DFT results

Li3Nb6O11 (P-3m1) by DFT-r2SCAN => Drude plasma frequency 0.24 eV, Fermi velocity vF (rms) 1.08 ×10⁵ m/s, spin polarisation of the current -100 %
YIn(PO4)2 (I-4m2), holes by r2SCAN with spin–orbit coupling => thermopower at 900 K for a doping level of 1e+18 cm⁻³ 848 μV K⁻¹, thermopower at 900 K for a doping level of 1e+19 cm⁻³ 649 μV K⁻¹, thermopower at 900 K for a doping level of 1e+20 cm⁻³ 452 μV K⁻¹, thermopower at 900 K for a doping level of 1e+21 cm⁻³ 260 μV K⁻¹
hexagonal Ba3ZnTiWO9 (P6_3mc, no. 186) by DFT-r2SCAN => principal EFG component Vzz at the Zn site 0.90 ×10²¹ V/m², η of the EFG at Zn 0.00, magnitude of the Zn quadrupole coupling constant 2.65 MHz, highest pure quadrupole resonance frequency of zinc 0.796 MHz, principal EFG component Vzz at the Ti site 2.20 ×10²¹ V/m², η of the EFG at Ti 0.00
monoclinic Cu2ZnSnTe2Se2 (C2, no. 5) by HSE06 with spin–orbit coupling => thermoelectric power of the undoped crystal at room temperature with density-of-states scattering -822 μV K⁻¹, thermoelectric power of the undoped crystal at 600 K with density-of-states scattering -404 μV K⁻¹, thermoelectric power of the undoped crystal at 900 K with density-of-states scattering -269 μV K⁻¹
tetragonal Zr2VSi (I4/mmm, no. 139) by DFT-r2SCAN => crystal density 5.36 g/cc, signed distance to the hull of all other phases (positive above) 310 meV atom⁻¹, cohesive energy Ec 5.49 eV per atom, N(EF) 0.58 per eV per atom
GdBiV2O8 (I-4m2) by DFT-r2SCAN => mh* (ab plane) 2.1 mₑ, effective hole mass along the crystallographic c axis 1.0 mₑ
monoclinic Cd2Sn2AsP3 (C2, no. 5), point defect C_P, site multiplicity 2, Wyckoff letter b, coordinates 0, 0.75, 0.5 by r2SCAN+rVV10 with HSE06 band edges => ε(−/0) − Ev 0.02 eV, Ec − ε(−/0) 0.94 eV
tetragonal BaYB12 (P4/mmm, no. 123) by DFT-r2SCAN => Drude plasma frequency 4.01 eV, Fermi velocity vF (rms) 9.36 ×10⁵ m/s, resistivity–mean free path product (ρλ) 29.0 ×10⁻¹⁶ Ω m², lowest plasma frequency ωp 3.25 eV, largest principal plasma frequency 4.34 eV, resistivity–mean free path product along the best axis 24.9 ×10⁻¹⁶ Ω m²
rhombohedral Si5CSn4 (R3m, no. 160) by DFT-r2SCAN => mean atomic volume 23 Å³ per atom
monoclinic La3ONS2 (C2/m, no. 12), electron carriers by r2SCAN with spin–orbit coupling => thermopower at room temperature for a doping level of 1e+18 cm⁻³ -537 μV K⁻¹, thermopower at room temperature for a doping level of 1e+19 cm⁻³ -341 μV K⁻¹, thermopower at room temperature for a doping level of 1e+20 cm⁻³ -163 μV K⁻¹, thermopower at room temperature for a doping level of 1e+21 cm⁻³ -54 μV K⁻¹
alpha-PbF2 (Pnma, no. 62) by DFT-r2SCAN => mean atomic volume 16 Å³ per atom; vs measured: volume 15.91 Å³/atom (diffraction)
orthorhombic InAlO3 (Pnma, no. 62), (100) surface plane, 7.9-Å-thick slab by MACE-MPA-0+D3(BJ) (machine-learned potential) => surface energy 1.8 J/m^2
monoclinic Na2PdPb (C2/m, no. 12) by DFT-r2SCAN => volume-normalized absorption cross section of a small nanosphere in water (400–700 nm) 25 μm²/μm³, volume-normalized absorption cross section of a small nanosphere in water (700–1350 nm) 7.6 μm²/μm³
triclinic PbOsF6 (P-1, no. 2) by DFT-HSE06 => calculated smallest direct gap 2.30 eV
Ge2Sb2Te5(0001) [P-3m1]/CaGe2O5(10-1) [P-1] junction by r2SCAN+rVV10 with HSE06 band edges => valence band offset of the film with respect to the substrate 2.91 eV, conduction band offset of the film with respect to the substrate -1.43 eV
beta-Ti(H2PO4)(PO4) by r2SCAN+rVV10 => O 2p electron count per atom (filled states) 5.0, oxygen 2p band centre (filled states only, valence band top at zero) -3.15 eV
HgPo (P42/mnm) by r2SCAN+rVV10 => mean atomic volume 40 Å³ per atom; vs measured: HgPo (Fm-3m): volume 30.52 Å³/atom (diffraction)
hexagonal AuPbSb (P6_3mc, no. 186) by r2SCAN+rVV10 => wavelength of the reflectance dip 470 nm, reflectivity at the dip 58 %
orthorhombic Zr4CN (Imma, no. 74) by DFT-PBEsol => bulk modulus B0 140 GPa
tetragonal HfFeCo2 (P4/mmm, no. 123) by DFT-r2SCAN => maximum local magnetic moment 3.19 μB, μ0M 1.23 T, spin polarization ratio at the Fermi energy (absolute value) 46 %, FM stabilisation energy against the most favourable competing order 14 meV per magnetic atom
rhombohedral AgNO3 (R3c, no. 161) by DFT-r2SCAN => stiffness coefficient c11 63.2 GPa, stiffness coefficient c12 41.6 GPa, stiffness coefficient c13 21.6 GPa, stiffness coefficient c33 29.8 GPa, stiffness coefficient c44 6.2 GPa, stiffness coefficient c14 4.4 GPa
Sc3CrGa3Ge2 (P-62m) by DFT-r2SCAN => Ga 4p electron count per atom (filled states) 2.3, DOS-weighted average of E − EF over occupied Ga 4p states -3.76 eV, Ge 4s electron count per atom (filled states) 1.3, DOS-weighted average of E − EF over occupied Ge 4s states -9.34 eV, Ge 4p electron count per atom (filled states) 3.1, DOS-weighted average of E − EF over occupied Ge 4p states -3.46 eV
tetragonal La2Pt2Ag (P4/mbm, no. 127) by DFT-r2SCAN => ΔEf -1.0 eV per atom
tetragonal Y2Pd2Ag (P4/mbm, no. 127) by DFT-r2SCAN => stiffness coefficient c11 118 GPa, stiffness coefficient c12 77.9 GPa, stiffness coefficient c13 76.7 GPa, stiffness coefficient c33 119 GPa, stiffness coefficient c44 36.8 GPa, stiffness coefficient c66 35.2 GPa
Cs3AgMoWO8 (P3m1) by AM05 => ΔEf -2.0 eV per atom
monoclinic C10H16BrCuN4S2 (C2/c, no. 15) by r2SCAN+rVV10 => H–C nearest-neighbor distance 1.08 Å, N–C nearest-neighbor distance 1.35 Å, C–S nearest-neighbor distance 1.71 Å, Cu–S nearest-neighbor distance 2.19 Å, Cu–Br nearest-neighbor distance 2.39 Å
trigonal InPu2Br6 (P-31m, no. 162) by DFT-HSE06 => calculated smallest direct gap 0.63 eV
triclinic BaAg2NpBr8 (P-1, no. 2) by DFT-HSE06 => calculated band gap 1.9 eV
cubic La5Ru3Al2 (I2_13, no. 199) by DFT-r2SCAN => vibrational free energy at 50 K 21 meV atom⁻¹, vibrational free energy at 100 K 15 meV atom⁻¹, vibrational free energy at 200 K -13 meV atom⁻¹, vibrational free energy at 298 K -51 meV atom⁻¹, vibrational free energy at 600 K -214 meV atom⁻¹, vibrational free energy at 1000 K -490 meV atom⁻¹
orthorhombic V2IrGa (Immm, no. 71) by DFT-r2SCAN => V-site μ_spin magnitude (incl. SOC) 1.03 μB
orthorhombic V3GaN (Cmcm, no. 63), point defect v_V⁰ (site 2 of 2), cell size N_atoms = 30 by HLE17 => DOS within ~0.4 eV of EF 0.819 states/eV per atom
trigonal TiTaNbN3 (P3m1, no. 156) by LAK => ΔEf -1.2 eV per atom